formula & symmetry & case & experiment & theory & result \\
\hline
hexagonal MnFeAs & P$\bar{6}$2m, #189 & - & - & r2SCAN & crystallographic density D$_x$ 7.86 g/cc; formation energy ΔE$_{cp}$ relative to the most competing phases 94 meV/atom; atomization energy per atom 3.79 eV/atom; electronic density of states at the Fermi level N(E$_F$) 0.41 per eV per atom \\
CrBO3 & R-3c & double counting: following, kelvin: 600 & - & PBEsol+DMFT at 600 K, paramagnetic & paramagnetic DFT+DMFT gap 2.7 eV; largest long-time local moment (z component, paramagnetic DMFT) 3.0 μ_B; largest equal-time local moment along one axis in DMFT 3.10 μ_B \\
tetragonal PTO & - & -2% isotropic strain within the (001) plane & - & r2SCAN & direction-averaged hole mass m$_h$ (harmonic mean) 0.520 m₀; strain energy per atom 3.616 meV/atom; average in-plane stress (tensile positive) -2.513 GPa \\
cubic CoCuAl$_2$ & Fm$\bar{3}$m, #225 & - & - & r2SCAN & min. optical phonon freq. at Γ (imag. as negative) 165.4 cm⁻¹; electron-phonon coupling strength λ 0.355; conduction-electron mean free path at 300 K 10.88 nm \\
tetragonal cobalt chromate (CoCrO$_4$) & I$\bar{4}$, #82 & - & - & r²SCAN+U & maximum local magnetic moment 2.46 μ_B; saturation magnetization 0.00 T; energy by which FM order is favored over the best competing order -8.4 meV per magnetic atom \\
tetragonal TiRuAgAl & I$\bar{4}$m2, #119 & - & - & PBEsol & cell volume per atom 14.8 Å^3/atom \\
trigonal Y$_2$Zr$_2$Te$_5$ & P$\bar{3}$m1, #164 & - & - & PBE & net spin moment 0.00 μ_B/atom \\
In2AlP2Sb & I-4m2 & on the lattice of In2AlAs2Sb & - & r2SCAN & nearest-neighbor distance averaged over all atoms 2.597 angstrom; average distance from the P site to its 4 nearest neighbors 2.567 angstrom \\
Co2ZnGeSi & P3m1, trigonal & - & - & r2SCAN & enthalpy of formation -0.12 eV/atom \\
1T-tantalum disulfide & P$\bar{3}$m1, #164 & free-standing 2D crystal, 5L & - & rVV10 & cleavage energy E$_{cl}$ 0.49 J/m² \\
monoclinic YbOsPtB$_2$ & C2/c, #15 & - & - & r2SCAN & calculated VBM–CBM gap 0.00 eV \\
fluorite CdF2 & Fm-3m & +0.75% biaxial strain in the (001) plane & unstrained CdF2 (Fm-3m): volume 13.03 Å³/atom (diffraction) & PBEsol & cell volume per atom 13.1 Å^3/atom \\
rhombohedral Cs$_3$Ag$_3$Sb$_2$ & R$\bar{3}$m, #166 & - & - & r²SCAN+rVV10 & crystallographic density D$_x$ 5.54 g/cc; formation energy ΔE$_{cp}$ relative to the most competing phases -13 meV/atom; atomization energy per atom 2.60 eV/atom \\
trigonal LaSi$_2$Ge$_2$ & P$\bar{3}$m1, #164 & - & - & PBEsol & B$_0$ 75 GPa \\
monoclinic ordered GeAs$_{0.5}$P$_{0.5}$ & Cm, #8 & free-standing 2D crystal, 2L & - & PET-OMAD-S+D3(BJ) (machine-learned potential) & cleavage energy E$_{cl}$ 0.77 J/m² \\
delafossite CuInO2 & R-3m & - & - & vdW-DF-cx & net spin moment 0.00 μ_B/atom \\
monoclinic CoNiGeSi (100) surface & P2$_1$, #4 & film 4.6 angstroms in thickness & - & PBE & surface energy σ 1.10 J/m² \\
hexagonal La2O3 & P-3m1 & - & La2O3 (Ia-3): volume 18.62 Å³/atom (diffraction) & r2SCAN & cell volume per atom 16.4 Å^3/atom \\
AuTaCl7 & C2 & - & - & r²SCAN+D4 & cell volume per atom 28.7 Å^3/atom \\
orthorhombic Cs$_2$CaTe$_2$ & Ibam, #72 & - & - & r2SCAN & crystallographic density D$_x$ 3.68 g/cc; formation energy ΔE$_{cp}$ relative to the most competing phases 33 meV/atom; atomization energy per atom 3.09 eV/atom \\
Ca2Au2PbBi & P3m1 & - & - & isotropic Eliashberg theory in PBEsol & isotropic Eliashberg T$_c$ 0.0 K \\
tetragonal Fe$_2$CoGa & P4/mmm, #123 & - & Fe2CoGa (L2_1, Fm-3m): saturation moment per atom 1.27 μB & r2SCAN & maximum local magnetic moment 2.78 μ_B; saturation magnetization 1.67 T; abs(P(E$_F$)) 14 %; energy by which FM order is favored over the best competing order 146.8 meV per magnetic atom \\
zinc-blende AlP & F-43m & -1.2% biaxial strain in the (001) plane & unstrained AlP (zincblende, F-43m): electron mobility 80 cm²/(V s) (300 K, high-purity) & PBEsol on HSE06 bands with spin–orbit coupling & electron mobility (directional average, 300 K) 598.3 cm² V⁻¹ s⁻¹; 300 K electron mobility averaged within the strain plane 518.3 cm² V⁻¹ s⁻¹; μ$_e$,⊥(300 K) along the strain-plane normal 758.3 cm² V⁻¹ s⁻¹; isotropically averaged hole mobility (T = 300 K) 143.4 cm² V⁻¹ s⁻¹; mean mobility of holes parallel to the strained plane at 300 K 150.8 cm² V⁻¹ s⁻¹; hole mobility μ$_h$ normal to the plane of strain at 300 K 128.5 cm² V⁻¹ s⁻¹ \\
suredaite (PbSnS$_3$) & - & - & - & r2SCAN & cell volume per atom 24.4 Å^3/atom \\
L12-ordered CoNi$_3$ & - & - & - & r2SCAN & crystallographic density D$_x$ 9.20 g/cc; atomization energy per atom 4.66 eV/atom; electronic density of states at the Fermi level N(E$_F$) 1.114 per eV per atom \\
CuAlI4 & P-43m & - & - & r²SCAN+rVV10 & crystallographic density D$_x$ 4.68 g/cc; formation energy ΔE$_{cp}$ relative to the most competing phases 219 meV/atom; atomization energy per atom 2.64 eV/atom \\
monoclinic NbO$_2$(ClO$_2$) & P2$_1$, #4 & - & - & PBEsol & crystallographic density D$_x$ 3.62 g/cc \\
tetragonal CaAl$_6$ & P4$_2$/mnm, #136 & pH: 7 & - & a Pourbaix diagram (r²SCAN, with tabulated energies of ions and oxides) & Pourbaix decomposition energy at pH 7 and 1.23 V 8.06 eV/atom; fraction of non-O, non-H atoms dissolved or released as gas at pH 7 and 1.23 V 14 % \\
SnRu2O2Cl4 & C2/m & - & - & HSE06 & calculated VBM–CBM gap 0.99 eV \\
orthorhombic InGaAlP$_3$ (110) surface & C222$_1$, #20 & film 10.6 angstroms in thickness & - & r2SCAN & surface electron affinity (EA) 4.24 eV \\
tetragonal HoRh$_2$Si$_2$ & I4/mmm, #139 & - & - & r2SCAN & enthalpy of formation -1.19 eV/atom \\
CdI2-type cobalt ditelluride & - & - & CoTe2 (Pnnm): volume 21.60 Å³/atom (diffraction) & PBEsol & cell volume per atom 21.6 Å^3/atom \\